[measured] Cs2MnO4 (Pnma, 28 atoms per cell, diffraction): unit cell volume = 587.8 Å³
[measured] V2HgP4O14 (P-1, Z = 1, diffraction): unit cell volume = 258.2 Å³
[measured] Li3NbO4 (high-temperature form II, cubic, I-43m, 64 atoms per cell): unit cell volume = 595.2 Å³
[measured] MoI2 (Cmce, Z = 24, diffraction): unit cell volume = 2494 Å³
[measured] LaMnO3 (rhombohedral perovskite, R-3c, hexagonal axes, Z = 6): unit cell volume = 357.4 Å³
[measured] Li2CuO2 (orthorhombic Immm, Immm, Z = 2, single crystal, 2 K, single-crystal neutron diffraction): unit cell volume = 98.6 Å³
[measured] Mn2As (C38 type, P4/nmm, Z = 2): unit cell volume = 89.26 Å³
[measured] Cr (bcc, Im-3m, 2 atoms per cell, 293 K): unit cell volume = 24 Å³
[measured] Ba9Nb2CN10O (P-1, Z = 2, diffraction): unit cell volume = 940.3 Å³
[measured] Zr2Ni21B6 (Fm-3m, Z = 4, diffraction): unit cell volume = 1200 Å³
[measured] Tl3Fe2S4 (Pnma, 36 atoms per cell, diffraction): unit cell volume = 882.1 Å³
[measured] NiU2O6 (hexagonal, P321, 27 atoms per cell): unit cell volume = 352.8 Å³
[measured] H7C5O4F (P21/c, 68 atoms per cell, 120 K, diffraction): unit cell volume = 614.9 Å³
[measured] C5H6O4NSBr (P21/c, 72 atoms per cell, 185 K, diffraction): unit cell volume = 850.6 Å³
[measured] MnFe2O4 (partially inverse spinel, Fd-3m, 56 atoms per cell): unit cell volume = 615.6 Å³
[measured] PbSeO4 (Pnma, Z = 4, diffraction): unit cell volume = 344.9 Å³